DFT results

## LuVS4 (space group C2/c)
PBEsol results
lowest optical phonon frequency at Γ (imaginary shown as negative): 41.52 cm⁻¹

## monoclinic Ni<sub>2</sub>VS<sub>3</sub> (space group P2<sub>1</sub>/m, no. 11)
r2SCAN+rVV10 results
magnetic moment per atom: 0.03 μB per atom

## rhombohedral Ti<sub>3</sub>Mo<sub>2</sub> (space group R-3m, no. 166)
EAM (force field) results
lowest optical phonon frequency at Γ (imaginary shown as negative): 172.5 cm⁻¹

## hexagonal BaTl<sub>2</sub> (space group P6<sub>3</sub>/mmc, no. 194), holes in the valence band
r2SCAN + SOC results
remark: The undoped crystal's own electrons and holes change the coefficient by 10 μV/K or more up to 10²⁰ per cm³ at 300 K, up to 10²⁰ at 600 K and up to 10²¹ at 900 K, and the second set's often at heavier doping and lower temperature too. Those values, of which some even have their sign reversed, hang on the overlap, and on giving electrons and holes the same relaxation time. r2SCAN can close a real gap. HSE06 gives these bands no gap
Seebeck coefficient at room temperature and a carrier concentration of 1e+18 cm⁻³: -7 μV/K
Seebeck coefficient at room temperature and a carrier concentration of 1e+19 cm⁻³: -5 μV/K
Seebeck coefficient at room temperature and a carrier concentration of 1e+21 cm⁻³: 11 μV/K

## orthorhombic Sc<sub>2</sub>Te<sub>3</sub> (space group Fddd, no. 70)
r2SCAN + SOC results
remark: The undoped crystal's own electrons and holes change the coefficient by 10 μV/K or more up to 10¹⁹ per cm³ at 300 K, up to 10²⁰ at 600 K and up to 10²⁰ at 900 K, and the second set's often at heavier doping and lower temperature too. Those values, of which some even have their sign reversed, hang on the overlap, and on giving electrons and holes the same relaxation time. r2SCAN can close a real gap. HSE06 gives these bands a gap of 0.26 eV
thermoelectric power of the undoped crystal at room temperature: -17 μV/K
thermoelectric power of the undoped crystal at 600 K: -16 μV/K
thermoelectric power of the undoped crystal at 900 K: -13 μV/K

## hexagonal Hg<sub>3</sub>AsSe<sub>4</sub>Br (space group P6<sub>3</sub>mc, no. 186)
r2SCAN results
r²SCAN bandgap excluding SOC: 1.46 eV
measured: band gap = 2.1 eV (optical absorption)

## monoclinic NaRuFeP2 (space group C2)
PET-OMat-S (machine-learned potential) results
formation energy per atom: -0.56 eV per atom

## orthorhombic ScGeTe<sub>4</sub> (space group Cmc2<sub>1</sub>, no. 36)
r2SCAN+rVV10 results
ħω_p: 2.34 eV
rms band velocity at the Fermi level: 4.72 ×10⁵ m/s
λ × ρ<sub>0</sub>: 44.0 ×10⁻¹⁶ Ω m²
minimum plasma frequency: 0.89 eV
largest intraband plasma frequency: 3.57 eV
ρλ product along the best axis: 20.1 ×10⁻¹⁶ Ω m²